Computed values

* Al7BN8 (space group Cm): HSE06 theoretical bandgap energy 5.09 eV
* CdTe (space group P3m1): HSE06 theoretical bandgap energy 1.63 eV [observed: CdTe (phase not stated): band gap = 1.5 eV (unstressed)]
* Ba7Ir6O19 (space group C2/m): HSE06 theoretical bandgap energy 1.09 eV
* InAsS4 (space group I-4), with the lattice vectors of InPS4: HSE06 theoretical bandgap energy 2.92 eV
* SrCuAuO4 (space group C2/c): HSE06 theoretical bandgap energy 2.34 eV
* HfCoRuAl (space group F-43m): HSE06 theoretical bandgap energy 0.57 eV
* MnScInSe3 (space group P21/m): HSE06 theoretical bandgap energy 1.33 eV
* Cr3Fe (space group P63/mmc): HSE06 (remark: doubtful: it relaxed to a cell whose proportions differ from the given one's by over 8%) theoretical bandgap energy 0.00 eV
* MgZn8 (space group I4/mmm): LDA theoretical bandgap energy 0.00 eV
* Bi2TeO6 (space group Cmce), +2% uniaxial strain along [010], other dimensions held: DD-r2SCANH theoretical bandgap energy 3.16 eV
* Ca2ZnO3 (space group C2/m): HSE06 theoretical bandgap energy 4.68 eV
* m-Nb12O29, (100) biaxial strain, ε = +1.6%: r2SCAN+SOC theoretical bandgap energy 0.00 eV
* Ba6AsPo2I3 (space group C2/m): r2SCAN+rVV10 theoretical bandgap energy 0.00 eV
* SrZrTeO6 (space group P312): HSE06 theoretical bandgap energy 4.54 eV
* Ni5Cu4Bi2Sb (space group P3m1), with the lattice vectors of Ni5Cu4Sn2Sb: vdW-DF theoretical bandgap energy 0.00 eV
* Na2Tl3I3Br2 (space group I4/mmm): HSE06 theoretical bandgap energy 2.92 eV
* Be4GeTe5 (space group P3m1): DD-r2SCANH with spin-orbit coupling theoretical bandgap energy 1.39 eV
* Rb3InSb2 (space group Ibam): HSE06 theoretical bandgap energy 1.22 eV
* MgZn3O4 (space group P3m1), +1.5% uniaxial strain along [0001]: HSE06 theoretical bandgap energy 2.88 eV [observed: Mg0.25Zn0.75O (alloy, wurtzite, P63mc): band gap = 3.8 eV (film, 300 K, optical absorption)]
* K2Mg2SbAs (space group P4mm): r2SCAN+rVV10 theoretical bandgap energy 1.60 eV
* HfSiO4 (space group P63mc): PBEsol theoretical bandgap energy 4.91 eV [observed: HfSiO4 (amorphous): band gap = 6.0 eV]
* Co3CuPtNi3 (space group Fmmm): PBEsol theoretical bandgap energy 0.00 eV
* HfAu2 (space group I4/mmm), on the lattice of TiAu2: WC theoretical bandgap energy 0.00 eV
* CrNb3C2N2 (space group P3m1): HSE06 theoretical bandgap energy 0.00 eV